Simulation summary

Within r²SCAN+rVV10, Co2FeGa in P4/mmm is found to have a cell volume per atom of 11.4 Å3/atom. As measured, Co2FeGa (Fm-3m) has a volume of 11.80 Å³/atom (diffraction).
Ta₆Ni₁₆Si₇ G phase was studied in r2SCAN meta-GGA, where its imaginary part of the dielectric constant due to interband transitions at 3 eV equals 14 and its imaginary part of the dielectric constant due to interband transitions at 5 eV equals 8.4.